rhombohedral tantalum disulfide (TaS₂) (R-3m, no. 166), isolated sheet, N = 2 layers by optB88-vdW -> cleavage energy 0.55 J/m2
gamma-Ni₃₁Si₁₂ by r2SCAN -> density 7.82 g/cm³, energy above competing phases 2 meV/atom, cohesive energy 5.12 eV/atom, states at Fermi level 0.57 per eV per atom; vs expt.: density 7.56 g/cm³ (hexagonal, calculated from X-ray lattice constants)
orthorhombic Bi₂GeO₅ (Cmc2₁, no. 36), temperature: 300 by Boltzmann equation in PET-MAD, on a structure that the potential relaxed and DFT didn't -> share of the lattice thermal conductivity that is tunnelling between modes at 300 K by the Boltzmann equation in a learned potential 23 %, share of the heat-carrying phonons' scattering that is by four-phonon collisions at 300 K by the Boltzmann equation in a learned potential 13 %, free path beyond which half of the heat is carried at 300 K by the Boltzmann equation in a learned potential 8.2 nm
rhombohedral K₄BeSb₂ (R-3m, no. 166) by PBEsol (remark: doubtful) -> mean electronic relative permittivity 4.941, mean lattice thermal conductivity at 300 K 0.895 W/(m K), lattice thermal conductivity across the c axis at 300 K 0.912 W/(m K), lattice thermal conductivity along the c axis at 300 K 0.860 W/(m K), mean lattice thermal conductivity at 300 K with a single isotope of each element 0.896 W/(m K), long-wavelength refractive index (mean over directions) 2.223
tetragonal Zr₂Rh (I4/mmm, no. 139) by r2SCAN+rVV10 -> formation energy -0.59 eV/atom
RuMo (P-6m2) by PBEsol -> elastic constant C13 178.2 GPa, elastic constant C33 577.4 GPa, elastic constant C44 123.9 GPa, Poisson's ratio (Hill average) 0.313, longitudinal speed of sound in a polycrystal 6.467 km/s, transverse speed of sound in a polycrystal 3.376 km/s
ZnBeTe2 (I-42d) by HSE06 -> theoretical band gap 2.77 eV
L12 Pt₃In, (001)-plane biaxial strain: -1% by LDA -> theoretical band gap 0.00 eV; vs expt.: unstrained Pt3In (Cu3Au type, Pm-3m): band gap 0 eV (a metal, no gap)
InAl3As4 (R3m) by PBEsol -> theoretical band gap 0.92 eV
rhombohedral Ba₂BiOsO₆ (R-3, no. 148) by r2SCAN -> volume 15.4 Å³/atom
LiSbTe2 (R-3m) by LDA -> volume 26.5 Å³/atom
monoclinic Ba₂Ir₂Al (C2/c, no. 15) by PBE -> volume 25.4 Å³/atom
Ba4Te3Se (Pm-3m) by PBEsol -> shear modulus (Hill average) 18.79 GPa, Young's modulus (Hill average) 47.54 GPa, highest zone-centre vibration of the computed cell 113.3 cm⁻¹, energy of mixing from BaSe and BaTe in the Fm-3m structure 24.92 meV/atom, Poisson's ratio (Hill average) 0.265, longitudinal speed of sound in a polycrystal 3.358 km/s
vanadium disulfide (VS₂), isolated sheet by LDA -> density of states within about 0.2 eV of the Fermi level 0.901 states/eV per atom, spin polarisation near the Fermi level -9.21 %, largest spin moment on one atom 0.279 μB
trigonal LiMgCd (P3m1, no. 156) by r2SCAN, for the best-conducting or the mean polarisation -> energy of the lowest plasmon for the best-conducting or the mean polarisation 9.86 eV
trigonal LiTlO₂ (P3m1, no. 156) by HSE06 -> theoretical least direct gap 0.93 eV
tetragonal Rb₃SnF₅ (I4cm, no. 108) by PBE -> net magnetic moment 0.00 μB/atom
hexagonal VPH₄Cl₃ (P6₃mc, no. 186) by r2SCAN -> formation energy -0.77 eV/atom
6H-lead iodide by a model fitted to full electron-phonon transport (PBEsol, on bands fitted to HSE06's, with spin-orbit coupling) -> best power factor with electrons, as a mean over directions, by a model fitted to full matrix elements 3.3 μW/(cm K²)
D022 tantalum trialuminide (I4/mmm, no. 139), (110)-plane biaxial strain: -1.2% by PBEsol -> lowest optical phonon at the zone centre (negative if imaginary) 168.8 cm⁻¹
tetragonal Zr₃Nb₆Ga (P4mm, no. 99) by PBE -> volume 19.3 Å³/atom
LiSrSb (Pnma) by HSEsol -> volume 26.6 Å³/atom; vs expt.: volume 27.29 Å³/atom (diffraction)
triclinic Be₃Ga₇AlI₁₆ (P1, no. 1) by r2SCAN+rVV10 -> density-of-states mass of the electrons 0.81 mₑ, electron mass in the lightest direction 0.45 mₑ, electron mass in the heaviest direction 1.35 mₑ, electrons' distance to the next band at their edge 0.05 eV, density-of-states mass of the holes 1.94 mₑ, hole mass in the lightest direction 0.84 mₑ
Al4AsP3 (P-43m) by PBE -> static dielectric constant 10.7
hexagonal tungsten carbide (P-6m2, no. 187), +3% equibiaxial strain in (0001), other strain components zero by PBEsol -> density of states within about 0.2 eV of the Fermi level 0.166 states/eV per atom, mean Fermi velocity 4.998 10⁵ m/s, Drude plasma energy (mean over directions) 3.264 eV, Drude plasma energy (in the basal plane) 3.475 eV, Drude plasma energy (along c) 2.795 eV, resistivity times mean free path, ρλ (mean over directions) 24.32 10⁻¹⁶ Ω m²
trigonal LaB₇C (P-3m1, no. 164) by r2SCAN -> bulk modulus 186 GPa
orthorhombic tridymite (silica) (C222₁, no. 20), +4.5% strain along the [010] axis, no transverse cell relaxation by PBEsol -> lowest optical phonon at the zone centre (negative if imaginary) 55.20 cm⁻¹, mean electronic relative permittivity 2.172, long-wavelength refractive index (mean over directions) 1.474; vs expt.: unstrained SiO2 (quartz, P3121): refractive index 1.553 (at 589.3 nm, 293 K); unstrained SiO2 (α-quartz, P3121): electronic permittivity 2.4
trigonal ThCu₂P₂ (P-3m1, no. 164) by PBE -> density 7.69 g/cm³, energy above competing phases -63 meV/atom, cohesive energy 4.85 eV/atom
trigonal GaAlAs₂ (P3m1, no. 156), [0001] axis strained uniaxially by +1.2% by PBE0 -> theoretical smallest direct gap 2.180 eV
orthorhombic Cs₂HfO₃ (Cmcm, no. 63) by HSE06 -> theoretical least direct gap 5.40 eV, density 6.27 g/cm³, energy above competing phases -59 meV/atom
orthorhombic Li₃Ni₂Fe₃O₈ (Immm, no. 71) by r2SCAN+U -> density 5.09 g/cm³, energy above competing phases 35 meV/atom
LaCu2Si2 (I4/mmm) by isotropic Eliashberg theory in r2SCAN -> superconducting temperature by isotropic Eliashberg theory 0.0 K